Calculated properties

Compound  Space group  Method  Remark  Result  measured
monoclinic K1 S2 Sb1  C2/c, #15  r²SCAN+rVV10  -  computed minimum direct band gap 1.78 eV  band gap = 1.67 eV (polycrystal, 300 K, database entry flagged as not calculated)
(1 1 0)-oriented chalcopyrite InGaP2 surface  -  DFT-r2SCAN  -  surface energy 0.8 J/m2  -
trigonal Cl9 Cs3 Li1 Pu2  P-3m1, #164  r²SCAN+rVV10  -  density of states at the Fermi energy including spin-orbit interaction 0.38 per eV per atom  -
Ti4Co2LiIn4  P2/m  DFT-r2SCAN  -  density of states within about 0.4 eV of the Fermi energy 0.639 states/eV per atom  -
monoclinic Br3 Nb2 Te1  C2/m, #12  r²SCAN+D4  with spin-orbit coupling  energy relative to competing phases 51 meV per atom  -
orthorhombic Ag1 Ca1 La1 Se3  Cmcm, #63  r²SCAN+rVV10  -  convex hull distance ΔE_hull 83 meV per atom; cohesive energy Ec 4.67 eV atom⁻¹; crystallographic density Dx 5.57 g/cm³  -
tetragonal Al4 O12 Si3  I-42d, #122  DFT-r2SCAN  -  compression modulus 213 GPa  -
cubic Ga4 Ge1 Li1 Sb3  P-43m, #215  r²SCAN+D4  -  volume 25 Å^3/atom  -